Computed values

Formula, Space group, Case, Theory, Result, expt.
LuScB2O6, R-3, -, PBEsol, heat of formation -3.1 eV atom⁻¹, -
ordered Mo₀.₇₅W₀.₂₅O₃, #8, +1.2% biaxial strain in the (001) plane, r2SCAN, "lowest ω_opt(Γ) (< 0 if imaginary) -31.05 1/cm; ε∞ (isotropic average) 5.038; n_avg (long-wavelength limit, mean over directions) 2.245", -
Ga₂SiF₆, #58, -, r2SCAN, calculated Eg (direct) 4.43 eV, -
ordered Mg₀.₅Zn₀.₅SiP₂, #82, -, "HSE06, without spin-orbit coupling", calculated absorber band gap in the cell 2.02 eV, -
ZrNi₃Ga₂, #194, -, r2SCAN, L* (CIELAB colour) 75; a* 1; CIELAB yellow-blue coordinate b* 2; CIELAB chroma C* 3, -
HgAuBr₄, #15, -, r2SCAN+rVV10 shifted to the HSE06 gap, calculated E_onset − Eg 0.17 eV; direct absorption edge (α = 10 μm⁻¹) 1.45 eV; 589 nm absorption coefficient due to k-conserving transitions 0.00 per μm; ideal PCE at 0.5 μm absorber thickness (direct transitions only) 14.9 %, -
AlF3, Cmcm, -, r2SCAN, electron effective mass mn* (density of states) 0.59 m_0; effective density of states in the conduction band at 300 K 1.1e+19 cm⁻³; energy offset of the second conduction band from the first 2.83 eV; hole eff. mass 5.0 m_0; DOS effective mass m*_DOS (holes) 5.7 m_0; NV (300 K) 3.4e+20 cm⁻³, -
ZrPd₂Cd, #225, -, r2SCAN, zirconium 4d density of states at the Fermi energy per eV per zirconium atom 1.19; palladium 4d density of states at the Fermi energy per eV per palladium atom 0.24; cadmium 4d density of states at the Fermi energy per eV per cadmium atom 0.011, -
tetragonal KN₃, -, -, r2SCAN, volume 16 Å³ per atom, volume = 16.62 Å³/atom (diffraction)
Hf₂Co₃Al, #166, -, r2SCAN, heat of formation -0.4 eV atom⁻¹, -
C14 MgCo₂, #194, -, "PBEsol+DMFT at 600 K with a fixed double counting, paramagnetic", "band gap of the paramagnetic state from DMFT 0.0 eV; DMFT mass enhancement 1.88; linear specific-heat coefficient γ (DMFT, per f.u.) 25.4 mJ/(mol K²); maximum DMFT instantaneous local moment √⟨m_z²⟩ 1.50 Bohr magnetons; largest screened local moment along one axis from paramagnetic DMFT 0.55 Bohr magnetons", -
Bi₂IrO₆, #146, -, r2SCAN, bulk modulus 62 GPa, -
Mg₂OS, #122, -, PBEsol, heat of formation -2.0 eV atom⁻¹, -
Sc₄GeTe₃, #139, -, r2SCAN, number of 3d electrons per scandium atom in filled states 1.9; Sc 3d-band center vs. EF (occupied states) -2.74 eV; number of 4s electrons per germanium atom in filled states 1.5; Ge 4s-band center vs. EF (occupied states) -8.68 eV; number of 4p electrons per germanium atom in filled states 3.5; Ge 4p-band center vs. EF (occupied states) -2.16 eV, -
CuMgVO₄, #63, interstitial H, HSE06, (+/0) level relative to the valence band maximum 0.86 eV; (+/0) level's depth below the conduction band minimum 1.78 eV, -
ZrTe₅, #63, "+1.5% uniaxial strain along [001], other dimensions held", r2SCAN+rVV10, calculated energy gap 0.0 eV, "ZrTe5 (Cmcm): band gap = 0.01 eV (single crystal, approximate, chemical vapour transport grown, resistivity peak at 145 K)"
Sr₂PdO₄, #139, -, r2SCAN, Pd–O nearest-neighbor distance 1.97 angstrom; Sr–O nearest-neighbor distance 2.43 angstrom, -
Sc₄Ru₂NiGa, #166, -, SevenNet-0 (machine-learned potential), shear modulus (VRH average) 30.21 GPa; isotropic Young's modulus in the Voigt–Reuss–Hill (VRH) scheme 83.77 GPa; elastic stiffness constant C11 171.7 GPa; elastic stiffness constant C12 110.5 GPa; elastic stiffness constant C13 101.6 GPa; elastic stiffness constant C33 143.7 GPa, -
Zn₃AgCu₂, #123, -, r2SCAN, ρ 8.851 g/cm3; avg. NN distance rNN 2.575 angstrom; cell parameter a 2.836 angstrom; c 10.06 angstrom; mean radius of the first coordination shell around the zinc site 2.697 angstrom, -
pyrite PtP₂, -, at 300 K, r2SCAN, frequency at which the normalised accumulated lattice thermal conductivity for 100 nm crystallites reaches 50% 116 1/cm; frequency at which the normalised accumulated lattice thermal conductivity for 100 nm crystallites reaches 90% 272 1/cm, -
ZrTi2Al4, I4/mmm, -, r2SCAN, shear modulus 80.5 GPa; modulus of elasticity 197 GPa; transverse contraction ratio 0.22; ρ 4.07 g/cm3; bulk modulus B 117 GPa; A^U 0.37, -
LiRhP₂O₇, #4, -, r2SCAN+D4, bulk modulus 82 GPa, -
NbAu₂, #71, -, PET-OMat-S (machine-learned potential), shear modulus (VRH average) 50.39 GPa; isotropic Young's modulus in the Voigt–Reuss–Hill (VRH) scheme 137.3 GPa; ν_VRH 0.362; polycrystalline P-wave velocity 3.898 km s⁻¹; polycrystalline transverse sound velocity 1.812 km s⁻¹; Debye temperature ΘD from the average sound velocity 233.7 K, -
L12 MnPt₃, #221, -, PBEsol, density of states N(E) averaged over approximately EF ± 0.2 eV 0.820 states/eV per atom; mean Fermi speed 4.039 10⁵ m/s; spin polarization near the Fermi level 30.12 %; maximum spin magnetic moment on a single atom 3.768 Bohr magnetons, "ordered moment = 3.6 μB (for Mn, 77 K, neutron diffraction with magnetization)"
Ba₂AuO₂I, #166, -, PBEsol, heat of formation -2.0 eV atom⁻¹, -
MnCrF4, P21/c, at 300 K, r2SCAN+U, lattice thermal conductivity κL 3.4 W/(m K); isotopically pure lattice thermal conductivity 3.4 W/(m K); lattice thermal conductivity at a grain size of 100 nm 3.0 W/(m K); thermal diffusivity of the lattice 1.3 mm²/s; volumetric heat capacity at constant volume 2.75 MJ/(m³ K); heat-capacity-weighted mean anharmonic linewidth relative to frequency (%) 4.5, -
NbRh₂Cu, #123, -, r2SCAN, DOS at the Fermi level 0.22 per eV per atom, -
Tm₆UO₁₂, #148, -, r2SCAN, F_vib(50 K) 59 meV/atom; F_vib(100 K) 57 meV/atom; F_vib(200 K) 46 meV/atom; F_vib(298 K) 27 meV/atom; F_vib(600 K) -69 meV/atom; F_vib(1000 K) -252 meV/atom, -
CaLa₂C, #164, -, r2SCAN, bulk modulus 32 GPa, -
TlFeSbF₆, #1, -, HSE06, calculated energy gap 3.7 eV, -
La4Pt3Ga, Pmm2, -, r2SCAN, Pt–Ga nearest-neighbor distance 2.83 angstrom; La–Pt nearest-neighbor distance 3.02 angstrom, -
(CO2)5(BCl3), R3, -, r2SCAN+rVV10, heat of formation -1.3 eV atom⁻¹, -